Simulation summary

TbGa3 [Pm-3m] by DFT-r2SCAN -> Vzz at the Tb nucleus 0.00 ×10²¹ V/m², Vzz at the Ga nucleus 7.40 ×10²¹ V/m², (Vxx − Vyy)/Vzz at the Ga site 0.00, magnitude of CQ(Ga) 30.6 MHz, highest ν_NQR(Ga) 15.3 MHz
Pa6CCl15 [I4mm] by r2SCAN+rVV10 -> n-type DOS effective mass 8.9 mₑ, effective density of states at the conduction band edge at 300 K 6.7e+20 cm⁻³, energy separation to the next conduction band of the same spin 0.00 eV, separation between the spin-up and spin-down conduction band minima 0.17 eV, hole density-of-states effective mass 16 mₑ, NV (300 K) 1.6e+21 cm⁻³
Sc2AsSe [P63/mmc] by DFT-r2SCAN -> magnitude of CQ(As) 11.9 MHz, highest ν_NQR(As) 5.95 MHz, Vzz at the Se nucleus 0.77 ×10²¹ V/m², (Vxx − Vyy)/Vzz at the Se site 0.00
sodium lithium cadmium oxide (NaLiCdO2) [C2/m, No. 12], +1.5% (001) biaxial strain by GW (G₀W₀@r2SCAN) -> calculated bandgap energy 2.59 eV
ordered Cs1.5Rb0.5S [P-4m2, No. 115], P = 0.5 GPa by DFT-r2SCAN (remark: without LO-TO splitting) -> top zone-centre optical mode 182 cm^-1
holmium palladium germanide (HoPd2Ge) [Pnma, No. 62] by DFT-r2SCAN -> imaginary dielectric function ε2 (interband only) at 3 eV 12, imaginary dielectric function ε2 (interband only) at 5 eV 7.3
Cd-Bi compound CdBi2 [P-3m1, No. 164] by DFT-HSE06 -> near-Fermi-level density of states (DOS, window half-width ≈ 0.2 eV) 0.325 states/eV per atom, ⟨vF⟩ 9.304 10⁵ m/s
Ru-Sn compound Ru3Sn7 [Im-3m, No. 229] by DFT-r2SCAN -> real permittivity ε′ at 633 nm 11, imaginary part of the dielectric function at 633 nm 11
Ag2(NO3)Br [Pnma, No. 62] by DFT-r2SCAN -> ΔEf -0.34 eV atom⁻¹
Co2Al [P4/mmm] by DFT-r2SCAN -> density 7.06 g/cm³, decomposition energy ΔEd (compound minus competing phases) 40 meV atom⁻¹, cohesive energy Ec 4.67 eV atom⁻¹, total density of states (TDOS) at EF 0.54 per eV per atom
Ca-Pt-Ga compound Ca2Pt2Ga [Immm, No. 71] by r2SCAN+SOC -> calculated bandgap energy 0.00 eV
Al4C3(0001) on top of ZnO(0001)B, coincidence cell 2 by r2SCAN+rVV10 -> work of separation per unit area 2.50 J/m2, shortest nearest-neighbor distance across the interface 1.82 Å, dipole potential step across the interface -1.97 eV
AgAlS2 [P3m1], +3% biaxial strain in the (0001) plane by DFT-r2SCAN -> εzz (z normal to the (0001) plane) -1.620 %
Na2Al2O(BO3)2 [P-31c] by r2SCAN + SOC -> VB spin splitting 0.00 meV, spin-splitting parameter α of the valence band 0.00 eV Å, spin-orbit-induced spin splitting in the conduction band 0.00 meV, conduction band spin splitting parameter αc 0.00 eV Å
C16H12N8Se2 [P-1, No. 2], P = 3 GPa by HSE06+D3 -> calculated bandgap energy 2.74 eV
kyawthuite (BiSbO4), vacant O site, Wyckoff site 8f, x = 0.1, y = 0.09, z = 0.96 by DFT-HSE06 (remark: further charges may be stable) -> (0/+2) level relative to the valence band maximum 2.46 eV, (0/+2) level's depth below the conduction band minimum 1.84 eV, (-2/0) level relative to the valence band maximum 3.72 eV, (-2/0) level's depth below the conduction band minimum 0.57 eV
rubidium silver sulfide (RbAgS) [P6_3/mmc, No. 194] by DFT-r2SCAN (remark: without LO-TO splitting) -> top zone-centre optical mode 193 cm^-1
Zr2Ru5ZnB2 [P4/mbm] by DFT-r2SCAN -> unscreened Drude ħω_p 3.51 eV, unscreened plasma energy (minimum over polarisation directions) 2.91 eV, lowest plasmon frequency 14.58 eV, αs (opaque sample) 45 %, daylight transmission at 10 nm thickness 24 %, hyperbolic bandwidth 0.00 eV
cesium dysprosium sulfide (CsDyS4) [P4/nbm, No. 125], N dopant on a S site, optimal growth conditions for forming the defect by r2SCAN+rVV10 with HSE06 band edges (remark: further charges may be stable) -> E_f(q = +1, EF = E_VBM) 3.73 eV, E_f(q = 0, EF = E_VBM) 3.27 eV, E_f(q = -1, EF = E_VBM) 3.96 eV
C6H4F2O [P2_12_12_1, No. 19] by r2SCAN+rVV10 shifted to the HSE06 gap -> threshold energy for direct absorption of 1 per micrometer 5.43 eV, calculated absorption threshold measured from the band-gap energy 0.08 eV, threshold energy for direct absorption of 10 per micrometer 5.45 eV, optical absorption coefficient for vertical transitions at a wavelength of 589 nm 0.00 per μm, ideal solar cell efficiency for a 0.5 μm thick absorber with direct absorption only 0.0 %
Ag-In-Sn compound AgIn6Sn2 [C2/m, No. 12] by DFT-r2SCAN -> imaginary dielectric function ε2 (interband only) at 0.5 eV 180, imaginary dielectric function ε2 (interband only) at 0.75 eV 111, imaginary dielectric function ε2 (interband only) at 1 eV 68, imaginary dielectric function ε2 (interband only) at 1.25 eV 48, imaginary dielectric function ε2 (interband only) at 1.5 eV 35, imaginary dielectric function ε2 (interband only) at 2 eV 22
ZrGeO4 [I41/a] by DFT-r2SCAN -> cell length a 4.873 Å, lattice parameter c 10.59 Å, density 6.017 g/cm³, mean nearest-neighbour (NN) spacing 1.833 Å, average nearest-neighbor distance around Zr (CN = 8) 2.210 Å; vs experimental value: a = 4.866, c = 10.55 Å
CuGeSbO5 [C2/c, No. 15] by r2SCAN + SOC -> VB spin splitting 0.00 meV, spin-splitting parameter α of the valence band 0.00 eV Å, spin-orbit-induced spin splitting in the conduction band 0.00 meV, conduction band spin splitting parameter αc 0.00 eV Å
Ge2Bi2STe4 [R3m, No. 160] by MN15 -> calculated smallest valence-to-conduction band gap at the same k-point 2.286 eV
Ta-V-Mn compound TaVMn2 [P4/mmm, No. 123] by DFT-r2SCAN -> shortest V–Mn bond length 2.52 Å, shortest Ta–Mn bond length 2.61 Å
U-Ni-Sn compound UNi4Sn [F-43m, No. 216] by DFT-r2SCAN -> ΔEf -0.22 eV atom⁻¹
Y6Sb2AsTe3 [C2/m, No. 12] by r2SCAN+rVV10 -> Fermi-level DOS projected onto Te 5p orbitals (per eV per Te atom) 0.071
NiPd4Ag2 [Cmmm] by DFT-r2SCAN -> magnetization M 0.25 μB/atom
Y-Co-Ru compound Y4CoRu [C2/c, No. 15] by DFT-r2SCAN -> shortest Y–Co bond length 2.77 Å, shortest Y–Ru bond length 2.81 Å
clinopyroxene MgGeO3 [C2/c, No. 15] by r2SCAN with HSE06 band edges -> p-type pinning level above the valence band edge 1.36 eV, n-type doping limit (E_CBM − EF) -0.22 eV
ordered Ta1.5Nb0.5O5 [P1, No. 1], under uniaxial strain of +3% in the [100] direction, other dimensions fixed by DFT-HSE06 -> calculated smallest valence-to-conduction band gap at the same k-point 4.513 eV
FrMnFeF6 [Imma] by r2SCAN+U -> magnetic moment at the Mn site 4.18 Bohr magnetons, magnetic moment at the Fe site -4.05 Bohr magnetons